Calculated properties

With DFT-r2SCAN, we obtain for TaIrB3 (No. 63) a B0 of 329 GPa.
With DFT-r2SCAN, we obtain for CeZnAsN (No. 166) a B0 of 94 GPa.
Calculations on Bi2Ga4O9 (No. 18) with DFT-r2SCAN yield a B0 of 102 GPa. Experimentally, Bi2Ga4O9 (Pbam) has a bulk modulus of 102 GPa (synchrotron powder XRD in diamond anvil cell).
With r²SCAN+U, we obtain for Mg5Mo2O8 (No. 147) a B0 of 166 GPa.
Calculations on CaIrMnSi2 (No. 119) with DFT-PBEsol yield a B0 of 133 GPa.
With DFT-r2SCAN, we obtain for CuAlGeS4 (No. 82) a B0 of 51 GPa.
With DFT-r2SCAN, we obtain for CaLa2RuO6 (No. 14) a B0 of 148 GPa.
Calculations on Mo2Ir2B (No. 194) with DFT-r2SCAN yield a B0 of 309 GPa.
With r²SCAN+rVV10, we obtain for InSn2Bi (No. 59) a B0 of 40 GPa.
Calculations on MgZr5Sn3 (No. 193) with DFT-r2SCAN yield a B0 of 105 GPa.
Calculations on PuFeAl2 (No. 63) with DFT-r2SCAN yield a B0 of 90 GPa.
With DFT-r2SCAN, we obtain for BaSm2PdO5 (No. 127) a B0 of 140 GPa.
Calculations on V-phase Sc2AlSi2 with SevenNet-l3i5 (machine-learned potential) yield a B0 of 94 GPa.
Calculations on ordered YMg0.75Zn0.25 (No. 123) with DFT-r2SCAN yield a B0 of 48 GPa.
With DFT-r2SCAN, we obtain for LaMgPd (Pnma) a B0 of 63 GPa.
With PET-OMat-S (machine-learned potential), we obtain for Li3NbS3Se (No. 160) a B0 of 11 GPa.
With DFT-r2SCAN, we obtain for W15CoRu48 (Fmm2) a B0 of 330 GPa.
With DFT-r2SCAN, we obtain for scheelite-type NaDyW2O8 (No. 82) a B0 of 88 GPa.
Calculations on MgRuNbO6 (P42nm) with DFT-r2SCAN yield a B0 of 188 GPa.
Calculations on SrAuAs (No. 194) with vdW-DF3-opt2 yield a B0 of 61 GPa.
Calculations on COS (No. 160) with r²SCAN+D3(BJ) yield a B0 of 7 GPa.
Calculations on IrPt2Al2 (No. 164) with DFT-PBEsol yield a B0 of 203 GPa.
With r²SCAN+rVV10, we obtain for InHf4S8 (No. 166) a B0 of 26 GPa.
Calculations on CeOI2 (R3m) with rev-vdW-DF2 yield a B0 of 39 GPa.